Calculated properties

In the lab, AlN (P63mc) shows a bulk modulus of 201 GPa (ceramic, hot pressed, 1% porosity). When wurtzite AlN [P63mc] is calculated with r2SCAN, the dω/dP of the highest-frequency phonon is 3.7 cm-1/GPa, the mode gamma of the highest-energy phonon is 1.05, the minimum of −∂ln ωi/∂ln V over modes with ωi ≥ 50 cm-1 is 0.01 and the K0 is 210 GPa.
We ran r2SCAN on In2Si2O7 [Fd-3m] and found that its dω/dP of the highest-frequency phonon is 4.5 cm-1/GPa, its mode gamma of the highest-energy phonon is 1.40, its minimum of −∂ln ωi/∂ln V over modes with ωi ≥ 50 cm-1 is 0.6 and its K0 is 263 GPa.
We ran r2SCAN on W7Mo [Im-3m] (remark: In frozen waves, with the same functional and other k-points, the mode nearest to the one at 105 cm⁻¹ lies at 119, so that frequency is doubtful) and found that its dω/dP of the highest-frequency phonon is 1.7 cm-1/GPa, its mode gamma of the highest-energy phonon is 2.16, its minimum of −∂ln ωi/∂ln V over modes with ωi ≥ 50 cm-1 is 0.9 and its K0 is 315 GPa.
When CeAgGe [P6₃mc] is calculated with r2SCAN, the dω/dP of the highest-frequency phonon is 3.7 cm-1/GPa, the mode gamma of the highest-energy phonon is 1.36, the minimum of −∂ln ωi/∂ln V over modes with ωi ≥ 50 cm-1 is 1.1 and the K0 is 69 GPa.
We ran r2SCAN on Zr₅AgSb₃ [P6₃/mcm] and found that its dω/dP of the highest-frequency phonon is 3.5 cm-1/GPa, its mode gamma of the highest-energy phonon is 1.64, its minimum of −∂ln ωi/∂ln V over modes with ωi ≥ 50 cm-1 is 0.6 and its K0 is 121 GPa.
When Y₂PtSi₃ [P6/mmm] is calculated with r2SCAN, the dω/dP of the highest-frequency phonon is 6.4 cm-1/GPa, the mode gamma of the highest-energy phonon is 1.46, the minimum of −∂ln ωi/∂ln V over modes with ωi ≥ 50 cm-1 is 0.8 and the K0 is 111 GPa.
When CsCoF3 [C2/m] is calculated with r²SCAN+U, the dω/dP of the highest-frequency phonon is 15.1 cm-1/GPa, the mode gamma of the highest-energy phonon is 1.53, the minimum of −∂ln ωi/∂ln V over modes with ωi ≥ 50 cm-1 is 0.05 and the K0 is 48 GPa.
In the lab, GeTe (R3m) shows a bulk modulus of 38.7 GPa (rhombohedral, ceramic, 300 K, derived from ultrasonic sound velocities). When alpha-GeTe [R3m] is calculated with r²SCAN+rVV10, the dω/dP of the highest-frequency phonon is -5.4 cm-1/GPa, the mode gamma of the highest-energy phonon is -1.30, the minimum of −∂ln ωi/∂ln V over modes with ωi ≥ 50 cm-1 is -2.4 and the K0 is 36 GPa.